Simulation summary

Formula  Symmetry  System  Functional  Remark  Atomic volume [Å^3/atom]  expt.
orthorhombic Au5Cr3  Cmmm  P = 6 GPa  PET-OMat-S (machine-learned potential)  not the ground state  16.4  -
orthorhombic MnZrB4  Pbam  -  DFT (r2SCAN)  -  8.9  -
orthorhombic RhNi2Mo  Pmm2  -  DFT (r2SCAN)  -  12.5  -
In3.833Sc2.167WO12  R-3  random alloy  DFT (r2SCAN)  -  12.0  -
hexagonal AlPtMn  P6_3/mmc  -  MACE-MPA-0 (machine-learned potential)  -  14.8  -
YZr3N4  Pm-3m  -  r2SCAN+rVV10  -  12.5  -
alpha′-InAg3  -  -  DFT (r2SCAN)  -  18.3  volume 17.79 Å³/atom (diffraction)
monoclinic Y2RaSi3O10  P2_1/m  -  DFT (r2SCAN)  -  13.8  -
monoclinic ZrAg2Ba2Se4S  Cm  -  hybrid DFT (HSE06)  -  26.5  -
antiperovskite La3InO  Pm-3m  -  r2SCAN+rVV10  -  25.9  -
NbAg5  P4/mmm  -  DFT (PBEsol)  -  16.7  -
tetragonal Ti8Si  I4/mmm  -  DFT (r2SCAN)  -  16.5  -
Hg4STe3  R3m  -  DFT (r2SCAN)  -  33.1  -
orthorhombic RhMn2S4  Imma  -  DFT (r2SCAN)  -  18.3  -
cubic CdAgPdHf  F-43m  -  PBEsol+SOC  -  17.5  -
rhombohedral GaFe3Li4O8  R-3m  -  r2SCAN+U  -  9.1  -
1T-WS2  -  -  vdW-DF2  -  20.3  WS2 (R3m): volume 17.74 Å³/atom (diffraction)
monoclinic SnSr2GeTe4  P2/m  -  r2SCAN+rVV10  -  33.4  -
V3Si0.75Sn0.25  Pm-3n  random mixed crystal  DFT (r2SCAN)  -  13.4  -
hexagonal CrP2  P-6m2  -  WC  -  14.1  -
trigonal AgFe2Ge  P-3  -  DFT (r2SCAN)  -  14.3  -
zinc-blende SiGe  F-43m  at 6 GPa  PET-OMAD-S (machine-learned potential)  -  19.8  -
triclinic V2MgO4  P1  -  r2SCAN+U  -  10.7  V2MgO4 (Fd-3m): volume 10.66 Å³/atom (diffraction)
ZnGa2SnAs4  I-42m  -  r2SCAN+rVV10  -  23.7  -